When TiSiC₂ (Pmn2₁) is calculated with PET-OMAD-S (machine-learned potential), the lowest optical phonon at the zone centre (negative if imaginary) is 169.5 cm⁻¹.
We ran PBEsol ΔSCF, scaled to measurement on CaLaAlSiN₄ (P2₁) and found that its estimated energy of Ce³⁺'s lowest 4f-5d absorption is 2.33 eV.
We ran r²SCAN+rVV10 with HSE06 band edges on R-3m KPrO2(0001) on Fm-3m CdF2(111) (remark: 4f levels left out) and found that its valence offset (film less substrate) is 4.28 eV and its conduction offset (film less substrate) is 4.08 eV.
We ran MS2 on Ba₃SnO₅ (P4̄3m) and found that its formation energy is -2.33 eV per atom.
We ran r2SCAN meta-GGA on Y₆Pd₂C (P2₁/c) and found that its resistivity times mean free path along worst axis is 42.5 ×10⁻¹⁶ Ω m².
We ran r2SCAN meta-GGA on Nb2FePd (P4/mmm) and found that its plasma frequency is 5.12 eV, its rms Fermi velocity is 4.98 ×10⁵ m/s, its resistivity times mean free path is 9.82 ×10⁻¹⁶ Ω m², its lowest plasma frequency is 4.33 eV, its highest plasma frequency is 5.47 eV and its resistivity times mean free path along best axis is 8.58 ×10⁻¹⁶ Ω m².
When CsKPF₆ (P3m1) is calculated with r2SCAN meta-GGA (remark: doubtful: it relaxed to a cell whose proportions differ from the given one's by over 8%), the lowest optical phonon at the zone centre (negative if imaginary) is -82.51 cm⁻¹.
When KMgPO₄·6H₂O (Pmn2₁) is calculated with r²SCAN+rVV10, the hole mass (along b) is 8.8 m_e and the hole mass (along c) is 41 m_e.